Simulation summary

DFT-r2SCAN predicts that Cr2Rh2N (space group No. 166) has a ΔE_hull of 134 meV/atom, an energy of cohesion of 4.83 eV atom⁻¹, a DOS at the Fermi level of 0.71 per eV per atom, a γ_band of 8.35 mJ/(mol K²) and a mass density of 9.34 g/cm^3.
harmonic phonons (r2SCAN+U, with PBEsol+U's Born charges) predicts that CuNi3O4 (space group No. 65) has an ω_upper/ω_lower of the lowest-lying phonon gap (r2SCAN+U, 1 if none) of 1, a vibrational zero-point energy at the r2SCAN+U level of 58.7 meV/atom, a r2SCAN+U vibrational entropy S_vib at 298 K of 156.8 J/(mol K), a harmonic isochoric heat capacity at 298 K from r2SCAN with a Hubbard U correction of 162.4 J/(mol K) and a volumetric specific heat at 298 K from r2SCAN+U harmonic phonons of 3.63 MJ/(m³·K).
DFT-r2SCAN predicts that ordered Ba0.75Sr0.25 (space group No. 187) has a ΔE_hull of 0.0 meV/atom, an energy of cohesion of 2.03 eV atom⁻¹, a DOS at the Fermi level of 0.51 per eV per atom, a γ_band of 1.21 mJ/(mol K²) and a mass density of 3.22 g/cm^3.
DFT-r2SCAN gives Y2FeNi3P4 (space group P-4m2) a ΔE_hull of 61 meV/atom, an energy of cohesion of 5.04 eV atom⁻¹, a DOS at the Fermi level of 0.48 per eV per atom, a γ_band of 11.2 mJ/(mol K²) and a mass density of 6.20 g/cm^3.
DFT-r2SCAN predicts that Ta4RhPt3 (space group C2/m) has a ΔE_hull of 0.0 meV/atom, an energy of cohesion of 7.45 eV atom⁻¹, a DOS at the Fermi level of 0.56 per eV per atom, a γ_band of 10.64 mJ/(mol K²), a mass density of 18.34 g/cm^3 and a formation energy with SOC of -0.663 eV atom⁻¹.
DFT-r2SCAN gives La3In4Si (space group I4/mcm) a ΔE_hull of 40 meV/atom, an energy of cohesion of 3.93 eV atom⁻¹, a DOS at the Fermi level of 0.70 per eV per atom, a γ_band of 13.20 mJ/(mol K²) and a mass density of 6.58 g/cm^3.
DFT-r2SCAN gives Ti2IrPdCu2In2 (space group No. 115) a ΔE_hull of 73 meV/atom, an energy of cohesion of 4.56 eV atom⁻¹, a DOS at the Fermi level of 0.57 per eV per atom, a γ_band of 10.72 mJ/(mol K²), a mass density of 9.99 g/cm^3 and a formation energy with SOC of -0.408 eV atom⁻¹.
DFT-r2SCAN predicts that La2CuSi (space group No. 38) has a ΔE_hull of 38 meV/atom, an energy of cohesion of 4.61 eV atom⁻¹, a DOS at the Fermi level of 0.67 per eV per atom, a γ_band of 6.32 mJ/(mol K²) and a mass density of 5.95 g/cm^3.
DFT-r2SCAN predicts that SrBe3O4 (space group No. 190) has a heat capacity Cv at 50 K of 13.6 J/(mol K), a heat capacity Cv at 100 K of 40.0 J/(mol K), a heat capacity Cv at 200 K of 85.6 J/(mol K), a heat capacity Cv at 298 K of 120.8 J/(mol K), a heat capacity Cv at 600 K of 170.4 J/(mol K) and a heat capacity Cv at 1000 K of 188.0 J/(mol K).
PET-OMAD-S (machine-learned potential) gives YSc3S4 (space group No. 221) an average linear CTE at 300 K of 12.15 ×10⁻⁶ K⁻¹, an average Grüneisen parameter at 300 K of 1.836, a Cp at 300 K of 182.96 J/(mol K) and an entropy (298.15 K) of 211.44 J/(mol K).
r2SCAN+rVV10 predicts that zinc-blende HgSe has a heat capacity Cv at 50 K of 27.0 J/(mol K), a heat capacity Cv at 100 K of 40.2 J/(mol K), a heat capacity Cv at 200 K of 47.0 J/(mol K), a heat capacity Cv at 298 K of 48.6 J/(mol K), a heat capacity Cv at 600 K of 49.6 J/(mol K) and a heat capacity Cv at 1000 K of 49.8 J/(mol K). In the lab, it shows a heat capacity of 50.4 J/(mol K) (300 K).
DFT-r2SCAN predicts that LaRh3B2 (space group No. 191) has a SC gap of 0.97 meV, a spread in the pairing gap Δ of 74 %, a London magnetic penetration depth of 52 nm, a coherence length in the superconducting state of 63 nm, a γ (with electron-phonon mass enhancement) of 13 mJ/(K² mol of formula units) and a N(EF) for both spins of 0.49 per eV per atom. Experiment gives it a Sommerfeld coefficient of 11.82 mJ/(mol K²) (from the heat capacity, on a polycrystal).
PBEsol+DMFT at 600 K with a fixed double counting predicts that V3GeC (space group No. 63) has a percentage of magnetic-ion-derived states at the poorer edge of the DMFT gap Eg, reported as 0 if Eg is zero or set by a wide band of 0.00 % and an electronic heat capacity coefficient by DMFT of 9.70 mJ/(mol K²).
DFT-r2SCAN predicts that cubic Mg2Si has a mean atomic volume Vat (T = 300 K) of 21.54 Å³/atom, a mass density at 300 K of 1.97 g/cm^3, a bulk modulus K0 in the static approximation of 58 GPa, a volumetric elastic modulus at 0 K of 57 GPa, a volumetric elastic modulus at 300 K of 55 GPa and a constant-pressure heat capacity at 300 K of 68.4 J/(mol K). When it is measured, the volume is 21.22 Å³/atom (diffraction), the density is 1.95 g/cm³, the bulk modulus is 55 GPa and the heat capacity is 67.86 J/(mol K) (C1 type, 298 K).
r2SCAN+U+rVV10 predicts that β-TiBr3 (space group P63/mcm) has a phonon entropy Sph(50 K) of 28.8 J/(mol K), a phonon entropy Sph(100 K) of 68.8 J/(mol K), a phonon entropy Sph(200 K) of 125.6 J/(mol K), a phonon entropy Sph(298 K) of 162.8 J/(mol K), a phonon entropy Sph(600 K) of 230.8 J/(mol K) and a phonon entropy Sph(1000 K) of 281.6 J/(mol K). In experiments on TiBr3 (phase not stated), the standard entropy is 176.6 J/(mol K) (298 K).
DFT-r2SCAN gives Ca2PtGe3 (space group No. 191) a ΔE_hull of 0.0 meV/atom, an energy of cohesion of 4.40 eV atom⁻¹, a DOS at the Fermi level of 0.23 per eV per atom, a γ_band of 3.30 mJ/(mol K²), a mass density of 6.25 g/cm^3 and a formation energy with SOC of -0.807 eV atom⁻¹.